In experiments on unstrained AuPd (alloy, Fm-3m), the resistivity is 23.53 μΩ cm (293 K, recommended value from a critical evaluation of measurements). With DFT (PBEsol), we obtain for AuPd [I41/amd] (on the lattice of PtPd) a resistivity from phonons at 300 K (in the basal plane) of 3.388 μΩ cm, a resistivity from phonons at 300 K (along c) of 3.889 μΩ cm, an electron-phonon coupling constant λ of 0.105 and an electrons' mean free path at 300 K of 39.16 nm.